DFT results

PBE predicts that La2GeCl2 [P-3m1] has an average volume per atom of 32.9 Å3/atom.
r2SCAN+rVV10 gives AuAlGeSe4 [I-4] an average volume per atom of 24.4 Å3/atom.
r2SCAN+rVV10 predicts that YRhTe [F-43m] has an average volume per atom of 22.6 Å3/atom.
r2SCAN+rVV10 predicts that MgRb2GeCl6 [Pmc21] has an average volume per atom of 26.6 Å3/atom.
PBE predicts that ThUCu2Ga6 [P4mm] has an average volume per atom of 18.5 Å3/atom.
r2SCAN predicts that Sr2BiNbO6 [P1] has an average volume per atom of 15.6 Å3/atom.
CHGNet 0.3.0 (machine-learned potential) predicts that rock-salt BaS [Fm-3m] (-1.6% biaxial strain in the (110) plane) has an average volume per atom of 32.8 Å3/atom. Measurements on unstrained BaS (Fm-3m) find a volume of 32.58 Å³/atom (diffraction).
PBEsol gives layered α-lithium aluminum oxide (-4.5% uniaxial strain along [0001]) an average volume per atom of 7.8 Å3/atom. Experiment gives unstrained LiAlO2 (P41212) a volume of 10.52 Å³/atom (diffraction).
HSE06 gives Ta2MgK2O7 [R-3m] an average volume per atom of 19.5 Å3/atom.
HSE06 gives AuCuRb4C4 [R-3m] an average volume per atom of 29.4 Å3/atom.
r2SCAN+rVV10 gives Pd2BaGe2 [I4/mmm] an average volume per atom of 21.7 Å3/atom.
r2SCAN+rVV10 predicts that Tl2PdSe2 [Immm] has an average volume per atom of 25.8 Å3/atom.
SevenNet-l3i5 (machine-learned potential) gives rock-salt ZrN [Fm-3m] (at 7.5 GPa) an average volume per atom of 11.9 Å3/atom. In experiments on ZrN (Fm-3m) at ambient pressure, the volume is 11.99 Å³/atom (diffraction).
PBE gives SnPtCa [F-43m] an average volume per atom of 25.0 Å3/atom.
r2SCAN gives Rb2SrO4He [I-42d] an average volume per atom of 17.2 Å3/atom.
r2SCAN predicts that Th2YSiN5 [Pna21] has an average volume per atom of 13.6 Å3/atom.